Aluminum
First ionization energy: 578 kJ/mol

Silicon
First ionization energy: 787 kJ/mol